DFT results

orthorhombic AlGaS2Te [Imm2], 1 + 1 superlattice
functional: GGA-PBEsol
calculated band gap: 1.9 eV

tetragonal FeGaGe2 [P42/mnm]
functional: r²SCAN
calculated band gap: 0.0 eV

VMo3B4 [Pm]
functional: r²SCAN-L
calculated band gap: 0.0 eV

monoclinic RaCmCl5 [C2/c]
functional: HSE06
calculated band gap: 5.4 eV

cubic IrPSe [P213]
functional: HSE06
calculated band gap: 2.3 eV

CoSb2-type IrN2, -2.25% biaxial strain in the (100) plane, other dimensions held
functional: GLLB-SC
calculated band gap: 0.7 eV

hexagonal CaCo5 [P6/mmm]
functional: MGGAC
calculated band gap: 0.0 eV

Ag2OF3 [P-1]
functional: r²SCAN+rVV10
calculated band gap: 0.3 eV

monoclinic NaGaAs [C2/m]
functional: HSE06
calculated band gap: 0.7 eV

tetragonal ordered AlP0.5Sb0.5 [P-4m2], +2% biaxial strain in the (110) plane, other dimensions held
functional: B3LYP
calculated band gap: 1.8 eV

rhombohedral Ba2N [R-3m]
functional: r²SCAN+rVV10
calculated band gap: 0.0 eV
experimental value: band gap = 0 eV (metallic, no gap)

monoclinic Rb3DyTm2O6 [C2/m]
functional: HSE06
remark: 4f levels left out
calculated band gap: 5.1 eV